composition	cell volume (lab-measured)
YTiO3 (orthorhombic perovskite (GdFeO3-type), Pnma, 20 atoms per cell, single crystal, 20 K, Pnma setting, synchrotron single-crystal X-ray diffraction)	229.5 Å³, or 11.47 Å³ per atom
ZrTe (P-6m2, Z = 1, 295 K, powder X-ray diffraction)	47.36 Å³, or 23.68 Å³ per atom
Sc4Co7Ge6 (U4Re7Si6 type, Im-3m, 34 atoms per cell)	483.7 Å³, or 14.23 Å³ per atom
LiMn2O4 (spinel, Fd-3m, Z = 8)	560.5 Å³, or 10.01 Å³ per atom
CeAuGe (NdPdSb type, P63mc, Z = 2)	136.1 Å³, or 22.68 Å³ per atom
Yb2Sn (P63/mmc, 6 atoms per cell, diffraction)	176.5 Å³, or 29.41 Å³ per atom
Co2FeGe (Fm-3m, 16 atoms per cell, 298 K)	188.9 Å³, or 11.81 Å³ per atom
AlN (wurtzite, P63mc, 4 atoms per cell, 300 K)	41.71 Å³, or 10.43 Å³ per atom
KAlF4 (P4/mbm, 12 atoms per cell, diffraction)	156.5 Å³, or 13.04 Å³ per atom
UGeSe (I4/mmm, Z = 4, X-ray powder diffraction)	262.3 Å³, or 21.86 Å³ per atom
SiB2Mo5 (I4/mcm, Z = 4, diffraction)	398.9 Å³, or 12.46 Å³ per atom
MnCu1.5Ge0.5 (alloy, MgZn2 type, P63/mmc, Z = 4, x-ray diffraction)	165.5 Å³, or 13.79 Å³ per atom
CaCrF6 (R-3, hexagonal axes, 24 atoms per cell, diffraction)	349 Å³, or 14.54 Å³ per atom
NaAuF6 (R-3, hexagonal axes, 24 atoms per cell, powder XRD)	357.3 Å³, or 14.89 Å³ per atom
NaAl11O17 (β-Al2O3 type, P63/mmc, Z = 2)	616.6 Å³, or 10.63 Å³ per atom
Cu2CoSnSe4 (stannite, I-42m, 16 atoms per cell, powder XRD)	365.2 Å³, or 22.82 Å³ per atom
BaSn3Au (I4mm, Z = 2, 293 K, diffraction)	277.5 Å³, or 27.75 Å³ per atom
Nb5Si3 (α, Cr5B3 type (D8l), I4/mcm, Z = 4)	512.6 Å³, or 16.02 Å³ per atom
BaLi2Mg2Ge2 (R-3m, hexagonal axes, Z = 3, 298 K, diffraction)	480.5 Å³, or 22.88 Å³ per atom
Ni (cubic, Fm-3m, 4 atoms per cell)	43.76 Å³, or 10.94 Å³ per atom
BN (zinc blende, F-43m, 8 atoms per cell, high-pressure form)	47.24 Å³, or 5.91 Å³ per atom
BaZrB2O6 (R3c, hexagonal axes, Z = 6, diffraction)	784.1 Å³, or 13.07 Å³ per atom
Y2Co14B (P42/mnm, 68 atoms per cell)	862.3 Å³, or 12.68 Å³ per atom
Cs2NaTlF6 (Fm-3m, Z = 4, quoted from Schneider and Hoppe's 1970 synthesis paper)	727.8 Å³, or 18.19 Å³ per atom